DFT results

compound, space group, case, theory, remark, result, measured
NbV2Pt, P42/mmc, -, DFT-r2SCAN, -, EFG tensor eigenvalue V_zz for Nb 12.0 ×10²¹ V/m²; asymmetry parameter of the electric field gradient at Nb 0.01; absolute value of the nuclear quadrupole coupling constant of niobium 92.5 MHz; highest NQR transition frequency for Nb 15.4 MHz; EFG tensor eigenvalue V_zz for V 1.31 ×10²¹ V/m²; asymmetry parameter of the electric field gradient at V 0.49, -
Sr2YRuO6, P21/c, at 600 K, DFT-r2SCAN, -, "single-grain lattice thermal conductivity κ_l (a axis, 100 nm grain) 1.5 W/(m·K); intragranular κ_lat along the b axis (grain size 100 nm) 1.5 W/(m·K); lattice thermal conductivity along the c axis within a single 100 nm grain 1.6 W/(m·K)", -
RhAsSe, P213, -, r2SCAN with spin–orbit coupling, "The undoped crystal's own electrons and holes change the coefficient by 10 μV/K or more up to 10¹⁸ per cm³ at 900 K, and the second set's often at heavier doping and lower temperature too. Those values hang on the gap, and on giving electrons and holes the same relaxation time. r2SCAN usually makes a gap too narrow. HSE06 gives these bands a gap of 1.47 eV", intrinsic Seebeck coefficient at 600 K with DOS scattering 460 μV K⁻¹; intrinsic Seebeck coefficient at 900 K with DOS scattering 341 μV K⁻¹, -
InBNP, Pmc21, -, MACE-MPA-0 (machine-learned potential), -, lowest zone-centre optic mode frequency (negative when imaginary) 59.90 cm-1, -
K5TlCl6, C2/m, -, DFT-HSE06, -, calculated band gap 5.51 eV, -
Ir (111)/rock salt-structured NaCl (001) interface, -, -, r2SCAN+rVV10 with HSE06 band edges, -, n-SBH 3.56 eV, -
monoclinic ZrO2, P21/c, Ta at the Zr position, r2SCAN with HSE06 band edges, further charges may be stable, number of unpaired spins in charge state +1 0.00; number of unpaired spins in charge state 0 1, -
Bi2Hg3S2Cl8, C2/m, -, vdW-DF-cx, -, calculated direct band gap 2.99 eV, "optical gap 3.26 eV (at an unstated temperature, by optical measurement)"
HfZr3S3Se5, Cm, "[010], [100] shear strain component = +1.5%", HSE06+D3, -, calculated min. direct gap 1.223 eV; strain energy 0.225 meV/atom; shear stress 0.116 GPa, -
Nb6NiGa, Pm-3, -, DFT-r2SCAN, -, density ρ 8.520 g cm⁻³; average distance from each atom to its closest neighbor 2.581 Å; lattice constant a 5.113 Å; average nearest-neighbor distance at the 12-coordinate Ni site 2.843 Å, -
Cu2IrS4, Imma, -, DFT-r2SCAN, -, "real part of the dielectric constant at a wavelength of 633 nm 3.2; optical dielectric constant (imaginary part, 633 nm) 7.1", -
K3MoF6, Fm-3m, -, r2SCAN+U and HSE06, has imaginary modes, electronic dielectric constant 1.98; refraction index 1.41; birefringence δ 0.000; reflectance in the transparent region below the gap 0.029; electronic polarizability 10.8 Å³ per formula unit; maximum polar-mode LO frequency ω_LO 559 cm-1, -
Zr2Ru3PdSi3 (010) surface, Amm2, 16.3 Å thick, DFT-HSE06, -, work function Φ 3.73 eV, -
rock-salt HgTe, -, -, AM05, -, density of states within about 0.4 eV of the Fermi energy 0.498 states/eV per atom, -
CaAlCmO4, I4mm, -, DFT-r2SCAN, -, EFG tensor eigenvalue V_zz for Ca -2.59 ×10²¹ V/m²; asymmetry parameter of the electric field gradient at Ca 0.00; absolute value of the nuclear quadrupole coupling constant of calcium 2.56 MHz; highest NQR transition frequency for Ca 0.548 MHz; EFG tensor eigenvalue V_zz for Al 1.88 ×10²¹ V/m²; asymmetry parameter of the electric field gradient at Al 0.00, -
Pd3AuSn6, R-3m, -, DFT-HSE06, -, calculated band gap 0.00 eV, -